Simulation summary

1. hcp Ag, ε_biax = +1% in the (0001) plane: PBEsol (remark: doubtful) energy difference ΔE with respect to the unstrained lattice 1.796 meV atom⁻¹
2. KVCl₃ (potassium vanadium chloride) [Pnma, #62]: r2SCAN+U mass density 2.58 g/cm^3
3. Yb-Au compound YbAu [Pm3̄m, #221]: PBEsol λ_ep⟨(ħω)²⟩ 13 meV², logarithmically averaged phonon energy ħω_log 7.0 meV
4. AgSbP₂ [I4̄2d, #122]: r2SCAN+rVV10 heat of formation 0.21 eV atom⁻¹
5. WC (tungsten carbide) [Cmcm, #63], (001) facet, 5.9 Å thick film: PBEsol work function φ 4.39 eV [expt.: WC (P-6m2): work function = 4.3 eV]
6. LaWO₄Br [P1̄, #2]: DD-RSH-CAM with spin-orbit coupling calculated band-gap energy 5.15 eV
7. NaLiMg₂F₆ (sodium lithium magnesium fluoride) [R3, #146]: PBEsol total magnetic moment per atom 0.00 Bohr magnetons per atom
8. Rh-Cu compound RhCu₂ [P4/nmm, #129]: r2SCAN cell volume per atom 12.3 Å³/atom
9. Ca3NSb [Pm-3m], -2% biaxial strain in the (111) plane: r2SCAN direction-averaged hole mass m_h (harmonic mean) 0.201 m0, energy difference ΔE with respect to the unstrained lattice 8.676 meV atom⁻¹, average in-plane stress (tensile positive) -3.165 GPa
10. Na₂Pd₃O₄ (sodium palladium oxide) [Immm, #71]: HSE06 calculated band-gap energy 1.98 eV
11. NbIBr₃ [P1̄, #2]: DD-r2SCANH with spin-orbit coupling calculated band-gap energy 1.56 eV
12. LaRu₂P₂ (lanthanum ruthenium phosphide) [I4/mmm, #139]: PBEsol bulk resistivity at room temperature 36.1 μΩ cm [expt.: resistivity = 110 μΩ cm (in the basal plane, 300 K, as recorded in the Material Properties Open Database)]
13. SbAl₃As₄ [P4̄3m, #215]: r2SCAN (remark: doubtful: it includes the strain energy of another functional's geometry) heat of formation -0.28 eV atom⁻¹
14. La₂PI₂ [P3̄m1, #164]: vdW-DF-cx heat of formation -1.62 eV atom⁻¹
15. V-Mn-Co compound VMnCo₂ [Fm3̄m, #225]: r2SCAN maximum local magnetic moment 3.36 μB, μ_0M 1.45 T, Fermi-level spin polarization magnitude 74 %, min(E_non-FM) − E_FM 109.5 meV per magnetic atom
16. Mg₂Si (magnesium silicide) [Fm3̄m, #225], under uniaxial strain of +1% in the [111] direction: PBEsol cell volume per atom 21.2 Å³/atom [expt.: unstrained Mg2Si (Fm-3m): volume = 21.34 Å³/atom (diffraction)]
17. Mn₂TlAsTe [P4/nmm, #129]: r2SCAN+rVV10 mass density 6.74 g/cm^3, cohesive energy 3.36 eV atom⁻¹, DOS at the Fermi level 0.20 per eV per atom
18. HgAl2S4 [I-4]: HSE06@PBE calculated direct gap E_g,dir 3.290 eV
19. L21 ScNi₂Ga: PBEsol, quasi-harmonic to first order PBEsol coefficient of linear thermal expansion (CLTE) at room temperature, averaged over the three axes 14.3 ppm/°C, mean linear CTE (300–1000 K, PBEsol) 15.0 ppm/°C, GGA-PBEsol mean Grüneisen coefficient at room temperature 2.09
20. ZrCd [P4/nmm]: the RPA on formation and cohesion (on PBEsol's orbitals) cohesive energy in the random-phase approximation 3.60 eV atom⁻¹
21. Si(SO4)2 [R-3]: r2SCAN+D4 heat of formation -1.71 eV atom⁻¹
22. zinc-blende AlAs [F-43m]: PBEsol0 calculated band-gap energy 2.64 eV [expt.: band gap = 2.15 eV (300 K)]
23. MoSeS [P-3m1], sheet, 1 layer: PET-MAD-S 1.6+D3(BJ) (machine-learned potential) cleavage energy E_cl 0.43 J/m²
24. tetragonal BiOBr [P4/nmm]: r2SCAN+rVV10 lowest optical phonon frequency at Γ 62 cm^-1, maximum phonon frequency ω_max at Γ (with NAC) 526 cm^-1, average frequency of the IR-active modes 68 cm^-1
25. rock-salt BaSe, ε_biax = +1% in the (001) plane: HSE06@PBE calculated band-gap energy 2.71 eV [expt.: unstrained BaSe (Fm-3m): band gap = 3.58 eV]
26. VMn2FeB [Cmcm]: r2SCAN mass density 6.63 g/cm^3, energy relative to the most stable decomposition products 45 meV atom⁻¹, cohesive energy 4.72 eV atom⁻¹, DOS at the Fermi level 0.45 per eV per atom
27. Li₂PbSiO₄ [Pmn2₁, #31]: r2SCAN largest squared coupling factor of the longitudinal thickness mode 4.6 %, highest longitudinal piezoelectric charge constant 5.1 pC/N, maximum longitudinal piezoelectric constant e_33 0.84 C/m2, largest thin-film transverse piezoelectric coefficient e31,f 0.33 C/m2, g_33,max 47.0 mV m/N, maximum energy harvesting figure of merit e31,f²/ε 0.9 GPa
28. KCa4(BO3)3 [Ama2]: r2SCAN static ε_r 14.7
29. paramontroseite VO2 [Pnma]: r2SCAN+U fit to orders, Monte Carlo T_C from J_ij fitted to energies of spin configurations 98 K
30. UTaO₄ (uranium tantalum oxide) [R3̄m, #166]: r2SCAN+U (remark: the magnetic order is undecided) maximum local magnetic moment 2.26 μB, μ_0M 0.48 T, Fermi-level spin polarization magnitude 100 %, min(E_non-FM) − E_FM 3 meV per magnetic atom
31. Fe2VSi [Fm-3m]: r2SCAN maximum local magnetic moment 1.45 μB, μ_0M 0.00 T, Fermi-level spin polarization magnitude 0.0 %
32. C54 TiSi₂: LDA electronic DOS in a window of about ±0.2 eV centered on the Fermi energy 0.353 states/eV per atom